Measured properties

Q: What conventional cell volume has been measured for KNaCuSi4O10 (P-1, Z = 2, diffraction)?
A: 456.9 Å³.

Q: What conventional cell volume has been measured for TaAgS3 (Cmcm, Z = 4, diffraction)?
A: 367.8 Å³.

Q: What conventional cell volume has been measured for Th2Al (CuAl2 type, I4/mcm, Z = 4)?
A: 339.5 Å³.

Task: give the experimental result for MoSe2 (P63/mmc, 6 atoms per cell, powder XRD).
Answer: conventional cell volume 121.1 Å³